First-principles data

| Formula | Symmetry | System | Theory | Remark | Result | measured |
|---|---|---|---|---|---|---|
| m-hafnia (HfO2) | - | under an applied pressure of 2 GPa | DFT (r2SCAN) | - | lowest optical phonon at the zone centre (negative if imaginary) 123.4 cm⁻¹; mean linear thermal expansion coefficient at 300 K 5.336 10⁻⁶/K; mean Grüneisen parameter at 300 K 1.113; heat capacity at constant pressure at 300 K 55.98 J/(mol K); entropy at 298.15 K 53.52 J/(mol K) | HfO2 (P21/c) at ambient pressure: heat capacity = 60.3 J/(mol K) (298.15 K, evaluated compilation); HfO2 (monoclinic, P21/c) at ambient pressure: linear thermal expansion coefficient = 5.8 10⁻⁶/K (ceramic, mean up to the stated temperature), standard entropy = 14.18 cal/(mol K) (298 K) |
| SrPd4P2 | Cmmm | - | DFT (r2SCAN) | - | energy above hull 57 meV/atom; cohesive energy 4.32 eV/atom; states at Fermi level 0.44 per eV per atom; unenhanced Sommerfeld coefficient 7.35 mJ/(mol K²); density 8.10 g/cm³ | - |
| barium telluride (BaTe) | P63/mmc | - | DFT (r2SCAN) | - | lowest optical phonon at the zone centre (negative if imaginary) 64.85 cm⁻¹; mean linear thermal expansion coefficient at 300 K 15.73 10⁻⁶/K; thermal expansion coefficient across the c axis at 300 K 15.76 10⁻⁶/K; thermal expansion coefficient along the c axis at 300 K 15.68 10⁻⁶/K; mean Grüneisen parameter at 300 K 1.477; heat capacity at constant pressure at 300 K 50.26 J/(mol K) | - |
| V6Mo5Rh | Immm | - | DFT (r2SCAN) | - | energy above hull 0.0 meV/atom; cohesive energy 5.35 eV/atom; states at Fermi level 0.54 per eV per atom; unenhanced Sommerfeld coefficient 15.4 mJ/(mol K²); density 8.70 g/cm³ | - |
| Ag3Sn4 | C2/m | - | DFT (r2SCAN) | - | energy above hull 112 meV/atom; cohesive energy 2.98 eV/atom; states at Fermi level 0.41 per eV per atom; unenhanced Sommerfeld coefficient 6.72 mJ/(mol K²); density 7.86 g/cm³; formation energy with spin-orbit coupling 0.114 eV/atom | - |
| NiPd | Cmcm | - | DFT (r2SCAN) | - | energy above hull 87 meV/atom; cohesive energy 4.30 eV/atom; states at Fermi level 1.28 per eV per atom; unenhanced Sommerfeld coefficient 6.04 mJ/(mol K²); density 10.59 g/cm³ | - |
| YAuGa | P-6m2 | - | DFT (r2SCAN) | - | energy above hull 15 meV/atom; cohesive energy 4.37 eV/atom; states at Fermi level 0.30 per eV per atom; unenhanced Sommerfeld coefficient 2.13 mJ/(mol K²); density 9.49 g/cm³; formation energy with spin-orbit coupling -0.931 eV/atom | - |
| WNi2 | Immm | - | PBEsol+DMFT | - | electronic heat capacity coefficient γ 4.830 mJ/(mol K²) | - |
| Y3ZrCo8 | R3m | - | DFT (r2SCAN) | - | energy above hull 65 meV/atom; cohesive energy 4.76 eV/atom; states at Fermi level 0.95 per eV per atom; unenhanced Sommerfeld coefficient 26.8 mJ/(mol K²); density 7.67 g/cm³ | - |
| amorphous Hf67Y33 oxynitride with 28% N | - | - | r2SCAN+rVV10 | a learned potential made the glass | vibrational entropy at 300 K 2.55 k_B per atom; zero-point energy 64.5 meV/atom | - |
| strontium zinc oxide (SrZnO2) | P3121 | - | DFT (r2SCAN) | - | vibrational entropy (50 K) 11.6 J/(mol K); vibrational entropy (100 K) 33.6 J/(mol K); vibrational entropy (200 K) 74.8 J/(mol K); vibrational entropy (298 K) 106.4 J/(mol K); vibrational entropy (600 K) 170.0 J/(mol K); vibrational entropy (1000 K) 219.2 J/(mol K) | - |
| Sr6In2Ga | Fmmm | - | DFT (r2SCAN) | - | energy above hull 62 meV/atom; cohesive energy 2.40 eV/atom; states at Fermi level 0.74 per eV per atom; unenhanced Sommerfeld coefficient 15.75 mJ/(mol K²); density 3.83 g/cm³ | - |
| V6MoCr3 | P21/m | - | DFT (r2SCAN) | - | energy above hull 41 meV/atom; cohesive energy 4.41 eV/atom; states at Fermi level 0.96 per eV per atom; unenhanced Sommerfeld coefficient 22.7 mJ/(mol K²); density 7.06 g/cm³ | - |
| epsilon-tantalum mononitride (TaN) | P-62m | - | r2SCAN, harmonic | - | vibrational entropy at 298 K by r2SCAN 36.0 J/(mol K); highest phonon at Γ without the LO shift by r2SCAN 696 cm⁻¹; most imaginary phonon (negative, or 0 if there is none) by r2SCAN 0 cm⁻¹; lowest optical phonon at Γ (negative if imaginary) by r2SCAN 149 cm⁻¹; mean phonon frequency by r2SCAN 400 cm⁻¹; zero-point energy by r2SCAN 74.4 meV per atom | TaN (phase not stated): standard entropy = 42.7 J/(mol K) (298 K) |
| Y2Co2Zn | C2/c | - | DFT (r2SCAN) | - | energy above hull 86 meV/atom; cohesive energy 3.98 eV/atom; states at Fermi level 0.48 per eV per atom; unenhanced Sommerfeld coefficient 5.65 mJ/(mol K²); density 6.44 g/cm³ | - |
| Ir2Ni | I4/mmm | - | PBEsol+DMFT | - | electronic heat capacity coefficient γ 8.877 mJ/(mol K²) | - |
| Ti6Ir5Pt | C2/m | - | DFT (r2SCAN) | - | energy above hull 23 meV/atom; cohesive energy 6.73 eV/atom; states at Fermi level 0.58 per eV per atom; unenhanced Sommerfeld coefficient 16.4 mJ/(mol K²); density 13.36 g/cm³; formation energy with spin-orbit coupling -0.935 eV/atom | - |
| Ti4WPd3 | P4/mmm | - | DFT (r2SCAN) | - | energy above hull 53 meV/atom; cohesive energy 5.28 eV/atom; states at Fermi level 0.83 per eV per atom; unenhanced Sommerfeld coefficient 15.76 mJ/(mol K²); density 9.12 g/cm³; formation energy with spin-orbit coupling -0.396 eV/atom | - |
| Zr2CuAl5 | Pbam | - | DFT (r2SCAN) | - | energy above hull 1 meV/atom; cohesive energy 4.68 eV/atom; states at Fermi level 0.26 per eV per atom; unenhanced Sommerfeld coefficient 4.80 mJ/(mol K²); density 4.77 g/cm³ | - |
| FeCuSb | P4/nmm | - | DFT (r2SCAN) | - | energy above hull 45 meV/atom; cohesive energy 3.66 eV/atom; states at Fermi level 0.38 per eV per atom; unenhanced Sommerfeld coefficient 2.70 mJ/(mol K²); density 8.37 g/cm³; formation energy with spin-orbit coupling 0.048 eV/atom | - |
| HfPoS | P3m1 | - | r2SCAN+rVV10 | - | energy above hull 21 meV/atom; cohesive energy 5.27 eV/atom; states at Fermi level 0.27 per eV per atom; unenhanced Sommerfeld coefficient 1.92 mJ/(mol K²); density 8.48 g/cm³; formation energy with spin-orbit coupling -1.158 eV/atom | - |
| MnIr2 | Pnma | - | DFT (r2SCAN) | - | energy above hull 79 meV/atom; cohesive energy 6.07 eV/atom; states at Fermi level 0.72 per eV per atom; unenhanced Sommerfeld coefficient 5.07 mJ/(mol K²); density 17.58 g/cm³; formation energy with spin-orbit coupling -0.252 eV/atom | - |
| CoMnN2 | R3m | - | DFT (r2SCAN) | - | energy above hull 103 meV/atom; cohesive energy 4.58 eV/atom; states at Fermi level 0.31 per eV per atom; unenhanced Sommerfeld coefficient 2.88 mJ/(mol K²); density 5.75 g/cm³ | - |
| A15 V3Au | - | uniaxial [110] strain of -2% | PBEsol+DMFT | - | electronic heat capacity coefficient γ 37.308 mJ/(mol K²) | - |